{"compound": "Sc2GaAlN4", "space_group": "P3m1", "system": "(11-20) facet, 5.0 Å film", "method": "PBEsol", "computed Eg (direct) [eV]": 1.700}
{"compound": "MnBi2Te4", "space_group": "R-3m", "system": "sheet, 2 layers", "method": "PBE+D3(BJ)", "E_vac − E_VBM [eV]": 4.56}
{"compound": "post-perovskite sodium trifluorozincate", "method": "r2SCAN, with polar phonons by Feynman's polaron", "large-polaron mass m_pol (electrons) [mₑ]": 1.287}
{"compound": "Fe4O5", "space_group": "Cmcm", "method": "r2SCAN+U", "enthalpy of formation [eV atom⁻¹]": -1.52}
{"compound": "Mg2TiSiO6", "space_group": "R3", "method": "r2SCAN", "average volume per atom [Å³/atom]": 9.5}
{"compound": "SmSI", "space_group": "R-3m", "experiment": "volume = 32.42 Å³/atom (diffraction)", "method": "vdW-DF-cx", "average volume per atom [Å³/atom]": 32.2}
{"compound": "burnt lime", "system": "+2.4% biaxial strain in the (001) plane", "experiment": "unstrained CaO (Fm-3m): volume = 13.97 Å³/atom (293 K, diffraction)", "method": "r2SCAN", "average volume per atom [Å³/atom]": 14.4}
{"compound": "Cs2Rb2HgO2", "space_group": "P3m1", "method": "r2SCAN", "net magnetization [μ_B/atom]": 0.00}